First-principles data

Task: estimate the r2SCAN meta-GGA result for hexagonal close-packed Mg.
Answer: superconducting critical temperature Tc at μ* = 0.10 0.00 K and superconducting critical temperature Tc at μ* = 0.16 0.00 K

Q: What does r2SCAN meta-GGA give for NiZnSn (space group P4/nmm)?
A: The L* is 75, the CIE 1976 a* coordinate is 4, the CIELAB b* is 2 and the chroma C* is 5.

Q: What does r2SCAN+rVV10 give for Ba2SrCaSb2O (space group Immm)?
A: The average Bader volume of Ba is 30.2 Å^3, the average Bader volume of Sr is 18.6 Å^3, the average Bader volume of Ca is 14.6 Å^3, the average Bader volume of Sb is 54.3 Å^3 and the average Bader volume of O is 17.6 Å^3.

Task: estimate the r2SCAN meta-GGA result for Zn2Pd3O8 (space group C2/m).
Answer: electron effective mass m* 1.20 m_e

Q: What does a device simulation on DFT inputs give for MgAl6O10 (space group Cm) (wavelength: 193, thickness: 2000, diameter: 80, bias: 5, gap: HSE06, bands: semilocal, hole mobility: 3.9) (remark: with an input set by hand)?
A: The hole mobility in the photodiode is 3.9 cm² V⁻¹ s⁻¹.

Q: What does MACE-MPA-0 (machine-learned potential) give for β-cristobalite SiO2 (space group I-42d) (under biaxial strain of +4.5% in the (110) plane)?
A: The mean atomic volume is 17.1 A^3/atom.
Experiment gives unstrained SiO2 (P3121) a volume of 12.56 Å³/atom (diffraction).

Q: What does GFN1-xTB (tight binding) give for MoS3 (space group Imma) (+2% biaxial strain in the (001) plane, other dimensions held)?
A: The softest optical mode frequency at q = 0 (negative if unstable) is -33.19 cm⁻¹.

Q: What does r2SCAN meta-GGA give for Nb2MoRu5B2 (space group P4/mbm)?
A: The Vzz(Nb) is -5.72 ×10²¹ V/m², the η of the EFG at Nb is 0.63, the magnitude of CQ(Nb) is 44.3 MHz, the maximum niobium nuclear quadrupole resonance (NQR) frequency is 7.14 MHz, the Vzz(Mo) is -7.05 ×10²¹ V/m² and the η of the EFG at Mo is 0.00.

Task: estimate the r2SCAN meta-GGA result for UCoAl4 (space group P-62m).
Answer: spectral extent of optical hyperbolicity 0.00 eV and mean interband ε″ (800–2500 nm) 53

Q: What does r2SCAN meta-GGA give for γ-P3N5 (remark: signs depend on the cell's orientation)?
A: The NLO coefficient d33 is -5.66 pm/V, the NLO coefficient d32 is -3.60 pm/V and the NLO coefficient d31 is 1.91 pm/V.

Task: estimate the r2SCAN meta-GGA result for Sc2Ni4Ga3 (space group Cmce).
Answer: ε2^inter(3 eV) 11 and ε2^inter(5 eV) 7.1

Q: What does r2SCAN meta-GGA give for SrCaCu2P2 (space group P-3m1)?
A: The bulk/shear modulus ratio is 1.40, the speed of longitudinal sound waves is 5.76 km/s, the shear wave velocity is 3.48 km/s, the average sound speed v_avg is 3.85 km/s, the Debye temperature is 426 K and the amorphous limit of the lattice thermal conductivity is 0.98 W/m-K.

Task: estimate the r2SCAN+U result for Mn2O3Br (space group Pnma).
Answer: Néel temperature 151 K, MFA critical temperature Tc 285 K, Curie-Weiss temperature θCW 134 K, magnon bandwidth W 71 meV, maximum magnon velocity 6.7 km/s and minimum spin-wave velocity 2.9 km/s

Task: estimate the HSE06 with r2SCAN's spin-orbit shift result for PtTeS/MoTeSe bilayer.
Answer: calculated band gap of MoTeSe 1.59 eV and calculated band gap of PtTeS 1.23 eV

Q: What does PET-OMAD-S (machine-learned potential) give for Cu2CdSiSe2Te2 (space group Fmm2)?
A: The B0 is 59 GPa.

Q: What does DFT (PBEsol) give for Ir2RhAl3 (space group Cmmm)?
A: The softest optical mode frequency at q = 0 (negative if unstable) is 109.6 cm⁻¹.